Calculated properties

Crystal; Space group; System; experimental value; Functional; Remark; Result
InTl₄Br₇; C2/m; -; -; r2SCAN+rVV10; -; "E_hull 55 meV/atom; crystal binding energy relative to isolated atoms 2.80 eV per atom; mass per unit volume 6.04 g cm⁻³; ΔE_f with SOC -0.874 eV per atom"
AlNi₂V; Fm3̄m; -; a = 5.803 Å (experimental value quoted from da Rocha et al.); r²SCAN; -; "cell parameter a 5.749 Å; mass per unit volume 6.828 g cm⁻³; mean nearest-neighbour (NN) spacing 2.489 Å"
SnCrRbO₄; Pm; -; -; r2SCAN+U; -; "NN Cr–O separation 2.01 Å; NN Sn–O separation 2.05 Å; NN Rb–O separation 2.86 Å"
CoGeS; P21/c; -; -; HSE06 + SOC; -; "σ/τ in the direction of maximum conductivity at zero doping and T = 300 K 0.0029 ×10¹⁸ per Ω m s; σ/τ in the direction of maximum conductivity at zero doping and T = 600 K 0.40 ×10¹⁸ per Ω m s; σ/τ in the direction of maximum conductivity at zero doping and T = 900 K 2.6 ×10¹⁸ per Ω m s; undoped electrical conductivity over relaxation time along the second principal axis at 300 K 0.0023 ×10¹⁸ per Ω m s; undoped electrical conductivity over relaxation time along the second principal axis at 600 K 0.33 ×10¹⁸ per Ω m s; undoped electrical conductivity over relaxation time along the second principal axis at 900 K 2.2 ×10¹⁸ per Ω m s"
SrBaRbO₆Br; R3m; -; -; HSE; -; calculated direct gap E_g,dir 2.769 eV
RuK₂ONI₅; Pnma; -; -; r2SCAN+rVV10; -; "nitrogen 2p occupation number per atom 2.7; occupied N 2p band center relative to the valence band maximum -8.19 eV; iodine 5p occupation number per atom 5.4; occupied I 5p band center relative to the valence band maximum -1.53 eV"
Al3SbO7; R3m; on the lattice of Al3PO7; -; GGA-PBEsol; -; effective mass of electrons 0.48 m₀
TaHf₃B₄; Pm; -; -; r²SCAN; -; "elastic stiffness C11 388 GPa; elastic stiffness C12 111 GPa; elastic stiffness C13 117 GPa; elastic stiffness C22 502 GPa; elastic stiffness C23 112 GPa; elastic stiffness C33 450 GPa"
D023-ZrGa3; I4/mmm; -; -; r²SCAN; -; "modulus of elasticity in shear 76.3 GPa; E 185 GPa; ν 0.21; mass per unit volume 7.32 g cm⁻³; bulk modulus B 107 GPa; universal anisotropy index (5G_V/G_R + K_V/K_R − 6) 0.05"
MoV₆BiSr₄O₂₂; P1; pair: Mo V; -; a learned potential; -; "energy cost of the most favorable two-atom site exchange from a machine learning interatomic potential, in cells relaxed by that potential and not by DFT -0.27 eV; machine-learned potential energy difference, lowest competing ordering minus the given structure, in cells relaxed by that potential and not by DFT (smallest cells, or any size if clearly below that structure) -11 meV/atom"
ZrHgI₄; C2/c; -; -; r2SCAN+rVV10; -; "V_zz at the Zr nucleus -2.24 ×10²¹ V/m²; EFG asymmetry parameter η at the Zr site 0.49; magnitude of the Zr quadrupole coupling constant 9.51 MHz; highest Zr NQR frequency 2.74 MHz"
SiC(110) (F4̄3m) with an Os(101̄0) overlayer; -; -; -; r2SCAN+rVV10; this method failed a lab check: work of separation; interfacial work of separation 3.96 J/m^2
Tl₂EuSr; P4/mmm; -; -; r²SCAN; -; "spectral width of the hyperbolic regime 0.00 eV; average interband dielectric loss factor ε″ over the 800–2500 nm band 30"
Ba3MnTa2O9; P-3m1; -; -; r²SCAN; -; "maximum local magnetic moment 4.19 μ_B; J_s 0.00 T; energetic preference for ferromagnetism over the lowest-lying alternative ordering -5 meV per magnetic atom"
MoWZr; Imma; -; -; r²SCAN; -; "bare plasma frequency ω_pl 4.88 eV; Fermi-surface rms average of v_F 6.05 ×10⁵ m/s; ρ_0λ product 13.4 ×10⁻¹⁶ Ω m²; lowest plasma frequency ω_p 4.80 eV; largest intraband plasma frequency 4.96 eV; ρ × λ (best axis) 12.9 ×10⁻¹⁶ Ω m²"
SnPdTm; Pnma; -; -; r²SCAN; -; "partial DOS of Tm 5d states at E_F per eV and Tm atom 0.50; partial DOS of Pd 4d states at E_F per eV and Pd atom 0.19; partial DOS of Sn 5s states at E_F per eV and Sn atom 0.020; partial DOS of Sn 5p states at E_F per eV and Sn atom 0.38"
Zr3In2Ga; P4/mmm; -0.75% uniaxial strain along [100]; -; GAM; -; "mean density of states in a window of roughly ±0.2 eV centred on E_F 0.803 states/eV per atom; strain energy 0.737 meV/atom; uniaxial stress σ (positive in tension) -1.123 GPa"
Hg₅MgSeTe₅; P3m1; -; -; HSE; -; calculated energy band gap 0.19 eV
ZnTa2O6; P42/mnm; C substituting for O (site 1 of 2), 8.33% C; -; GGA-PBEsol; doubtful: two programs disagree under PBEsol; largest on-site spin moment 0.947 μ_B
AlGaAg₂O₄; I4̄; -; -; r²SCAN; -; "magnitude of the Al quadrupole coupling constant 0.041 MHz; highest Al NQR frequency 0.012 MHz; V_zz at the O nucleus 4.24 ×10²¹ V/m²; EFG asymmetry parameter η at the O site 0.57; magnitude of the O quadrupole coupling constant 2.62 MHz; highest O NQR frequency 0.745 MHz"
RuZr₆N₄; Cmcm; -; -; r²SCAN; -; "bare plasma frequency ω_pl 3.50 eV; Fermi-surface rms average of v_F 4.24 ×10⁵ m/s; ρ_0λ product 17.9 ×10⁻¹⁶ Ω m²; lowest plasma frequency ω_p 2.50 eV; largest intraband plasma frequency 4.02 eV; ρ × λ (best axis) 14.5 ×10⁻¹⁶ Ω m²"
Ga₃Ti₅Mg; P6₃/mcm; -; -; r²SCAN; -; "mass per unit volume 5.38 g cm⁻³; ΔE vs. competing phases 46 meV/atom; crystal binding energy relative to isolated atoms 4.14 eV per atom; DOS at E_F 0.74 per eV per atom"
IrNiCuAl3; P4mm; -; -; vdW-DF2; -; lowest Γ-point phonon frequency excluding acoustic modes (imaginary reported as negative) 84.69 cm⁻¹
Mg4NbRh4Ga; Amm2; -; -; r²SCAN; -; cell volume per atom 15.7 Å^3/atom
Cu2Al2Te3Se; C2; -; -; r2SCAN+rVV10 and r2SCAN; -; "strongest infrared line wavenumber 328 cm⁻¹; IR intensity of the most intense mode 462 km/mol; sum of IR intensities 1683 km/mol; ω_LO,max 352 cm⁻¹"
NiTiP₂; P4/nmm; -; -; r²SCAN; -; "Im ε_inter at ħω = 3 eV 15; Im ε_inter at ħω = 5 eV 9.7"
SrRu2Al9; P6/mmm; -; -; r²SCAN; -; "partial DOS of Sr 4d states at E_F per eV and Sr atom 0.15; partial DOS of Ru 4d states at E_F per eV and Ru atom 0.45; partial DOS of Al 3p states at E_F per eV and Al atom 0.31"
Pu₂CeTl₃Te₆; C2/m; -; -; r2SCAN+rVV10; -; "NN Pu–Te separation 3.15 Å; NN Ce–Te separation 3.19 Å; NN Tl–Te separation 3.43 Å"
Sc₂SrS₄; I422; on the lattice of SrAl2S4; -; GGA-PBEsol; doubtful; "relative permittivity ε_r (electronic contribution, averaged over directions) 6.362; mean long-wavelength refractive index 2.522"
D03 AlCu₃; -; +1.5% uniaxial strain along [111]; -; PET-OMat-S (machine-learned potential); -; lowest Γ-point phonon frequency excluding acoustic modes (imaginary reported as negative) 143.7 cm⁻¹
Hf2Ti3In3; Immm; -; -; r²SCAN; -; "bare plasma frequency ω_pl 2.18 eV; Fermi-surface rms average of v_F 2.72 ×10⁵ m/s; ρ_0λ product 29.9 ×10⁻¹⁶ Ω m²; lowest plasma frequency ω_p 1.76 eV; largest intraband plasma frequency 2.82 eV; ρ × λ (best axis) 19.3 ×10⁻¹⁶ Ω m²"
CuKCsBr₄; P2₁/m; -; -; r2SCAN+rVV10; -; "DOS effective mass m_d* of the conduction band 2.1 m₀; effective conduction band density of states (300 K) 7.9e+19 cm^-3; spacing of the two lowest conduction bands in the spin channel of the CBM 0.01 eV; effective mass of holes 1.3 m₀; m_dh* 3.0 m₀; N_V (300 K) 1.3e+20 cm^-3"